Computed values

Calculations on La3Fe2Ge7 [Cmmm] with r2SCAN meta-GGA yield a magnetization M of 0.00 μB/atom. With r2SCAN+U, we obtain for PuSrTlBr$_6$ [No. 163] a magnetization M of 0.56 μB/atom. Calculations on RbMoO$_5$PCl [No. 129] with r2SCAN+U yield a magnetization M of 0.00 μB/atom. With HSE06 hybrid DFT, we obtain for Sn$_3$VO$_8$ [No. 71] a magnetization M of 0.08 μB/atom. Experimentally, unstrained Pt3V (I4/mmm) has a saturation moment per atom of 0.025 μB (4.2 K, high-field magnetization to 150 kOe). With WC, we obtain for D022 Pt$_3$V [No. 139] (ε$_{biax}$ = +1.5% in the (100) plane) a magnetization M of 0.15 μB/atom. Calculations on PaHTeBr [No. 160] with r2SCAN+rVV10 yield a magnetization M of 0.25 μB/atom. Calculations on VEuSiO$_5$ [No. 2] with r2SCAN+U yield a magnetization M of 0.00 μB/atom. Calculations on CuRb$_2$F$_4$ [No. 64] with r2SCAN meta-GGA yield a magnetization M of 0.14 μB/atom.